When Cr2P2O7 (C2/c) is measured, the volume is 11.83 Å³/atom (140 K, diffraction). r2SCAN+U gives α1-chromium(II) diphosphate (C2/c, no. 15) a volume of 11.9 Å³ per atom.
r2SCAN predicts that TlSn$_{2}$(PO$_{4}$)$_{3}$ (R$\bar{3}$c, no. 167) has a volume of 14.0 Å³ per atom.
PET-OMat-S (machine-learned potential) predicts that TiAl3-type Pd$_{3}$In has a volume of 16.4 Å³ per atom.
MACE-MPA-0 (machine-learned potential) gives Cr2NiB2 (Immm) a volume of 8.7 Å³ per atom.